crystal, space group, case, method, bulk modulus [GPa], expt.
MnCo3Ga2, Cmmm, -, r2SCAN, 169, -
YNi2B2C, I4/mmm, -, r2SCAN+D4, 199, "bulk modulus 201.6 GPa (single crystal, 77 K, from ultrasonic single-crystal elastic constants)"
Ta4Rh, I4/m, -, r2SCAN, 224, -
InF, Pbcm, -, r2SCAN+rVV10, 21, -
Sc4Co3Ir, Pmmm, -, r2SCAN, 116, -
Fe2GaCrO6, Cm, -, r2SCAN+U, 172, -
CsFe(HPO4)F2, C2221, -, r2SCAN+U, 50, -
Na2CN2, C2/m, -, r2SCAN, 48, -
W2CrAl, Immm, -, r2SCAN, 217, -
InCdBiCl6, P312, -, PBEsol, 17, -
EuZn2GaSi, I4mm, -, r2SCAN, 73, -
Ag4InGa, C2/m, 2 + 2 superlattice, MACE-MPA-0 (machine-learned potential), 65, -
Pb2Cu(BO3)2, P2_1/c, -, r2SCAN, 60, -
Zn2Cd2S3Se, Pmm2, -, PBEsol, 66, -
V10Si6P, P-31m, -, r2SCAN, 199, -
V7Sn, I4/mmm, -, r2SCAN, 146, -
CuMn2CrO6, C2/m, -, r2SCAN, 91, -
Cs2Tb6N2Te7, C2/m, -, r2SCAN+rVV10, 37, -
Zr6CoNi, Amm2, -, r2SCAN, 108, -
Ta2NbMo13, P4/mmm, -, r2SCAN, 259, -
CaY2Si3O10, P-1, -, r2SCAN, 97, -
HfV8W3, P3m1, -, r2SCAN, 223, -
Hf4C2BiS, P-6m2, -, r2SCAN, 153, -
C4H10Bi, P2_1/c, -, r2SCAN+rVV10, 10, -
Hf4SiC2P, P-6m2, -, r2SCAN, 179, -
Ba4Pd3Ge, Pmm2, -, r2SCAN, 30, -
NaRh4Si3, P4/mmm, -, r2SCAN, 140, -
SrMgNiZn2, Imm2, -, r2SCAN, 51, -
Sc5PSe4, I4/m, -, r2SCAN, 84, -
Bi2NiMnO6, P2_1/c, -, r2SCAN+U, 143, -
CaIrSb, Pnma, -, r2SCAN, 102, -
K8SnBi4, Fd-3m, -, r2SCAN+rVV10, 14, -